Calculated properties

r2SCAN+U predicts that Co₃Cr₄(PO₄)₆ [P-1] (evaluated at temperature T = 600 K) has a phonon thermal conductivity (κph) of 3.2 W/mK, an isotopically pure κph of 3.2 W/mK, a polycrystalline lattice thermal conductivity (100 nm grain size) of 2.6 W/mK, a lattice component of thermal diffusivity of 0.97 mm²/s, an isochoric heat capacity per unit volume of 3.31 MJ/(m³ K) and a heat-capacity-weighted relative anharmonic linewidth (% of phonon frequency) of 3.0.

r2SCAN meta-GGA predicts that CuCrS₂ [R3m] (evaluated at temperature T = 300 K) has a phononic part of the thermal conductivity for heat flow along the crystallographic a axis of 2.8 W/mK, a κL along b of 2.8 W/mK and a c-axis lattice thermal conductivity of 2.4 W/mK. When it is measured, the thermal conductivity is 1.1 W/(m K) (polycrystal, 295 K, less the electrons' part, light flash diffusivity with Dulong-Petit heat capacity).

r2SCAN+rVV10 predicts that Sr₂MgSb₂ [Cmc2₁] (evaluated at temperature T = 300 K) has a phononic part of the thermal conductivity for heat flow along the crystallographic a axis of 2.6 W/mK, a κL along b of 1.6 W/mK and a c-axis lattice thermal conductivity of 2.0 W/mK.

r2SCAN meta-GGA predicts that Dy₃ReO₇ [C222₁] (evaluated at temperature T = 600 K) has a phonon thermal conductivity (κph) of 1.8 W/mK, an isotopically pure κph of 1.8 W/mK, a polycrystalline lattice thermal conductivity (100 nm grain size) of 1.6 W/mK, a lattice component of thermal diffusivity of 0.63 mm²/s, an isochoric heat capacity per unit volume of 2.95 MJ/(m³ K) and a heat-capacity-weighted relative anharmonic linewidth (% of phonon frequency) of 6.6.

r2SCAN meta-GGA predicts that CaTi₄O₉ [P4/n] (evaluated at temperature T = 300 K) has a phonon thermal conductivity (κph) of 5.5 W/mK, an isotopically pure κph of 5.5 W/mK, a polycrystalline lattice thermal conductivity (100 nm grain size) of 4.2 W/mK, a lattice component of thermal diffusivity of 2.2 mm²/s, an isochoric heat capacity per unit volume of 2.50 MJ/(m³ K) and a heat-capacity-weighted relative anharmonic linewidth (% of phonon frequency) of 1.5.

r2SCAN+U gives LiVPO₄ [Cmcm] (evaluated at temperature T = 600 K) a phonon thermal conductivity (κph) of 6.9 W/mK, an isotopically pure κph of 6.9 W/mK, a polycrystalline lattice thermal conductivity (100 nm grain size) of 5.4 W/mK, a lattice component of thermal diffusivity of 1.9 mm²/s, an isochoric heat capacity per unit volume of 3.59 MJ/(m³ K) and a heat-capacity-weighted relative anharmonic linewidth (% of phonon frequency) of 5.0.

r2SCAN meta-GGA predicts that KCrSe₂ [R-3m] (evaluated at temperature T = 300 K) has a phononic part of the thermal conductivity for heat flow along the crystallographic a axis of 7.8 W/mK, a κL along b of 7.8 W/mK and a c-axis lattice thermal conductivity of 4.1 W/mK.

r2SCAN+U gives ZnFeP₂O₇ [P-1] (evaluated at temperature T = 600 K) a phonon thermal conductivity (κph) of 1.6 W/mK, an isotopically pure κph of 1.6 W/mK, a polycrystalline lattice thermal conductivity (100 nm grain size) of 1.6 W/mK, a lattice component of thermal diffusivity of 0.51 mm²/s, an isochoric heat capacity per unit volume of 3.23 MJ/(m³ K) and a heat-capacity-weighted relative anharmonic linewidth (% of phonon frequency) of 6.6.

r2SCAN meta-GGA predicts that half-Heusler VCoSn (evaluated at temperature T = 300 K) has a phonon thermal conductivity (κph) of 19 W/mK, an isotopically pure κph of 20 W/mK, a polycrystalline lattice thermal conductivity (100 nm grain size) of 12 W/mK, a lattice component of thermal diffusivity of 8.1 mm²/s, an isochoric heat capacity per unit volume of 2.37 MJ/(m³ K) and a heat-capacity-weighted relative anharmonic linewidth (% of phonon frequency) of 0.63.

r2SCAN meta-GGA predicts that Rb₄MgF₆ [R-3c] (evaluated at temperature T = 300 K) has a phonon thermal conductivity (κph) of 0.96 W/mK, an isotopically pure κph of 0.97 W/mK, a polycrystalline lattice thermal conductivity (100 nm grain size) of 0.83 W/mK, a lattice component of thermal diffusivity of 0.48 mm²/s, an isochoric heat capacity per unit volume of 2.02 MJ/(m³ K) and a heat-capacity-weighted relative anharmonic linewidth (% of phonon frequency) of 5.9.

r2SCAN meta-GGA gives Zn3(BO3)(PO4) [Cm] (at 600 K) a phonon thermal conductivity (κph) of 1.2 W/mK, an isotopically pure κph of 1.2 W/mK, a polycrystalline lattice thermal conductivity (100 nm grain size) of 1.2 W/mK, a lattice component of thermal diffusivity of 0.37 mm²/s, an isochoric heat capacity per unit volume of 3.29 MJ/(m³ K) and a heat-capacity-weighted relative anharmonic linewidth (% of phonon frequency) of 7.6.

r2SCAN meta-GGA predicts that MnInCrS₄ [Imma] (evaluated at temperature T = 600 K) has a phononic part of the thermal conductivity for heat flow along the crystallographic a axis of 4.6 W/mK, a κL along b of 3.8 W/mK and a c-axis lattice thermal conductivity of 3.9 W/mK.

r2SCAN+U predicts that Cr₃B₇O₁₃I boracite (evaluated at temperature T = 600 K) has a phonon thermal conductivity (κph) of 3.2 W/mK, an isotopically pure κph of 3.3 W/mK, a polycrystalline lattice thermal conductivity (100 nm grain size) of 2.9 W/mK, a lattice component of thermal diffusivity of 0.90 mm²/s, an isochoric heat capacity per unit volume of 3.58 MJ/(m³ K) and a heat-capacity-weighted relative anharmonic linewidth (% of phonon frequency) of 6.9.

r2SCAN meta-GGA gives CuP₂O₆ [C2/c] (evaluated at temperature T = 300 K) a c-axis lattice thermal conductivity of 1.8 W/mK.

r2SCAN+rVV10 predicts that GaGeTe [R-3m] (at 300 K) has a phononic part of the thermal conductivity for heat flow along the crystallographic a axis of 20 W/mK, a κL along b of 20 W/mK and a c-axis lattice thermal conductivity of 2.0 W/mK.

r2SCAN meta-GGA predicts that LaFeN2 [P3121] (at 600 K) has a phonon thermal conductivity (κph) of 3.8 W/mK, an isotopically pure κph of 3.8 W/mK, a polycrystalline lattice thermal conductivity (100 nm grain size) of 2.5 W/mK, a lattice component of thermal diffusivity of 1.4 mm²/s, an isochoric heat capacity per unit volume of 2.64 MJ/(m³ K) and a heat-capacity-weighted relative anharmonic linewidth (% of phonon frequency) of 3.0.